DFT results

Ba2SmTaO6 [I4/m] by DFT-HSE06 (remark: 4f levels left out) → calculated band-gap energy 5.08 eV
KLaS₂ (potassium lanthanum sulfide) [R3̄m] by GW (G0W0 from r2SCAN) → calculated band-gap energy 4.10 eV; vs experiment: KLaS2 (R-3m): band gap = 3.82 eV (doped, band edge in photoluminescence excitation)
YbIn₂Se₄ [Cccm] by r2SCAN+rVV10 → calculated band-gap energy 0.06 eV
ordered PtS₀.₇₅Se₁.₂₅ [P3m1], P3m1 atomic arrangement with 25% mixed pairs by DFT (LDA) → calculated band-gap energy 0.00 eV
AlBN₂ [R3m], (0001) plane strained biaxially by +1.6%, remaining dimensions unchanged by DFT-r2SCAN → calculated band-gap energy 3.76 eV
D0c Pt₃Al (101) surface, slab thickness = 8.9 Å by PW91 → calculated band-gap energy 0.00 eV
NiPtAl₂ [P4/mmm] by DFT (LDA) → calculated band-gap energy 0.00 eV
KAuTe [P6₃/mmc] by DFT-r2SCAN → calculated band-gap energy 0.00 eV
scheelite-type rubidium pertechnetate [I4₁/a] by DFT-HSE06 → calculated band-gap energy 4.93 eV
KHoTi₂O₆ [Pmc2₁] by DFT-HSE06 (remark: 4f levels left out) → calculated band-gap energy 4.21 eV
RbMnWBr₆ [P6̄m2] by r2SCAN+U+rVV10 → calculated band-gap energy 3.56 eV
PtGa [Pm3̄m] by DFT-r2SCAN → calculated band-gap energy 0.00 eV; vs experiment: PtGa (B20, P213): band gap = 0 eV (a metal, no gap)